the study of doping limits (r²SCAN+rVV10, against HSE06's band edges) gives Cu2ZnSnTe2Se2 in No. 5 a n-type doping limit below the conduction-band bottom of 0.368 eV and a p-type doping limit above the valence-band top of -0.15 eV.
r²SCAN gives neutral antisite zinc on the scandium sublattice (8-fold site) in Sc4PtZn2Ga in No. 166 (32-atom supercell, referenced to the pure elements) a formation energy of 1.21 eV.
r²SCAN+rVV10 gives Cu(C3H4O3N)2·2H2O in No. 2 a magnetic moment of 0.03 μB per atom.
r²SCAN+rVV10 gives Ti2SiC in No. 194 a formation energy of -0.89 eV per atom.
LDA gives Ta2GaC in No. 194 (at a pressure of 15 GPa) a density of states within about 0.2 eV of the Fermi level of 0.351 states/eV per atom.
BLYP gives NiAlP in No. 216 a formation energy of -0.50 eV per atom.
r²SCAN predicts that SrRhPdGa2 in P4/nmm has a resistivity times mean free path along worst axis of 27.1 ×10⁻¹⁶ Ω m².
r²SCAN predicts that Li2GeV2SiO10 in No. 6 has a formation energy of -2.44 eV per atom.
GGA-PBEsol gives zinc replacing manganese in MnFe4 in No. 166 (1 of 7 replaced) a lattice constant a of 3.938 Å, a lattice constant c of 12.08 Å, a mean distance from the doped site to its 8 nearest neighbours of 2.465 Å and a change in volume per atom of 0.510 %.
r²SCAN gives a slab cut parallel to the (100) plane of BaCdBiF (≈9-Å-thick layer, indices in the ordered crystal's lattice basis) an ionization energy of 2.94 eV.
r²SCAN + SOC gives Sc4Co2CuGa in R-3m an orbital moments (spins along c, Co) of 0.052 μB, an orbital moments (spins along c, Cu) of -0.002 μB, an orbital moments (spins along a, Co) of 0.052 μB and an orbital moments (spins along a, Cu) of -0.002 μB.
r²SCAN predicts that SrZr4(AsO4)6 in No. 148 has a vibrational free energy (50 K) of 74 meV/atom, a vibrational free energy (100 K) of 72 meV/atom, a vibrational free energy (200 K) of 61 meV/atom, a vibrational free energy (298 K) of 43 meV/atom, a vibrational free energy (600 K) of -46 meV/atom and a vibrational free energy (1000 K) of -218 meV/atom.
HSE gives SiO2 in No. 33 (remark: doubtful: two programs disagree under PBEsol) a volume of 15.3 Å³ per atom. Experiment gives SiO2 (P3221) a volume of 12.57 Å³/atom (diffraction).
PET-OMat-S (machine-learned potential) gives Pb2FeNbO6 in No. 225 (remark: not the ground state) a volume of 12.7 Å³ per atom.
LDA gives RbKNaSb in No. 216 a bulk modulus of 20 GPa.
HSE06 + SOC gives electrons in CuInZrSeS2 in Cmcm a Seebeck coefficient at 300 K (doping 1e+18 per cm³) of -627 μV/K, a Seebeck coefficient at 300 K (doping 1e+19 per cm³) of -430 μV/K, a Seebeck coefficient at 300 K (doping 1e+20 per cm³) of -240 μV/K and a Seebeck coefficient at 300 K (doping 1e+21 per cm³) of -70 μV/K.
HSE predicts that N on Si's site next to Zn on Si's site in diamond cubic Si in Fd-3m has a net spin moment (charge 0) of 1 μB and a net spin moment (charge -1) of 0 μB.
r²SCAN predicts that La2Ir2Cu in Immm has a bulk modulus of 112 GPa.
r²SCAN with HSE06 band edges gives a vacant carbon site in beta-ZnC2O4 a unpaired electrons (charge +1) of 1, a unpaired electrons (charge 0) of 0.00, a unpaired electrons (charge -1) of 1 and a unpaired electrons (charge -2) of 0.00.
r²SCAN predicts that Sc2Au6In in No. 12 has a field gradient Vzz (Sc) of -1.51 ×10²¹ V/m², a field gradient's asymmetry (Sc) of 0.39, a quadrupole coupling size (Sc) of 8.03 MHz, a highest NQR line (Sc) of 1.69 MHz and a field gradient Vzz (In) of 2.25 ×10²¹ V/m².
r²SCAN gives ScB12 on AlN(000-1) an interface energy of 1.60 J/m².
HSE06 + SOC gives the Zn0.875Cd0.125Se–Ge heterointerface, coherently strained to (110)-oriented GaAs a hole barrier from the first layer into the second of -1.463 eV, a calculated first layer's gap of 2.143 eV and a calculated second layer's gap of 0.711 eV.
LDA+SOC gives YbPd2Pt in No. 123 (+0.8% (001) biaxial strain) a mean Fermi velocity of 0.657 10⁵ m/s, an energy relative to the unstrained cell of 1.193 meV/atom and a mean in-plane stress, positive in tension of 1.594 GPa.
r²SCAN gives TaNbC in C2/m a states at Fermi level with spin-orbit coupling of 0.22 per eV per atom and a cohesive energy with spin-orbit coupling of 7.81 eV/atom.
r²SCAN predicts that Mg2TaN3 in No. 36 has a formation energy of -1.27 eV per atom.
r²SCAN with HSE06 band edges gives silicon replacing phosphorus in triclinic RuP4 (Wyck. 2i, x/a = 0.21, y/b = 0.7, z/c = 0.88) a transition level above valence band (0/-1) of 0.14 eV and a transition level below conduction band (0/-1) of 1.79 eV.
r²SCAN predicts that RbLiHo2O4 in Cmcm (remark: 4f levels left out) has an energy above hull of 0.0 meV/atom and a density of 7.06 g/cm³.
HSE gives N on O's site next to Y on Hf's site in monoclinic HfO2 in P21/c (remark: the host may rearrange around N_O–Y_Hf(+1)) a transition level above valence band (+1/-2) of 2.04 eV and a transition level below conduction band (+1/-2) of 3.65 eV.
r²SCAN+U gives spiroffite (Mn2Te3O8) (300 K) a frequency below which heat is carried in 100 nm grains (50%) of 44 cm-1 and a frequency below which heat is carried in 100 nm grains (90%) of 253 cm-1.
SevenNet-l3i5 (machine-learned potential) predicts that a neutral vacant chlorine site in matlockite-type CaFCl (48-atom supercell, referenced to the pure elements) has a formation energy of 2.92 eV.
LDA gives Sc4AsSe3 in No. 65 a calculated band gap of 0.00 eV.
GGA-PBEsol predicts that SnCd4Se5 in No. 82 (+2% (001) biaxial strain) (remark: without LO-TO splitting) has a highest zone-center phonon of 179 cm⁻¹.